Simulation summary

## scheelite-type LuVO4, 20 GPa
DFT-HSE06 results
average volume per atom: 10.3 Å³ per atom
expt.: LuVO4 (I41/amd) at ambient pressure: volume = 12.80 Å³/atom (298 K, diffraction)

## In6N4PAs (space group P3m1), 4 GPa
MACE-MPA-0 (machine-learned potential) results
average volume per atom: 18.6 Å³ per atom